Compound & Symmetry & System & Method & Calculated band gap [eV] & experiment \\
\hline
NiAl$_{2}$(100) slab & #12 & 19.2 Å thin film & DFT (LDA) & 0.00 & - \\
Tl$_{2}$Hg$_{3}$Se$_{4}$ & #15 & geometry optimized at the r²SCAN+rVV10 level & CAM-B3LYP & 4.23 & optical gap 1.57 eV (at an unstated temperature) \\
CrRh$_{2}$ & - & (001) surface slab, ~11 Å thick, outermost Cr replaced by Mo & DFT (r2SCAN) & 0.00 & - \\
NaAgYInI6 & R3 & - & hybrid DFT (HSE06) & 3.27 & - \\
PbCu$_{15}$Zn$_{8}$GaSn$_{7}$S$_{32}$ & #1 & - & r2SCANh & 1.10 & - \\
NbV$_{3}$Mo$_{2}$Si$_{2}$ & #25 & +1.5% [010] uniaxial strain & HISS & 0.00 & - \\
Na$_{3}$AgMgTeO$_{6}$ & #5 & - & hybrid DFT (HSE06) & 2.46 & - \\
CsZnNpTe3 & Cmcm & - & hybrid DFT (HSE06) & 1.52 & - \\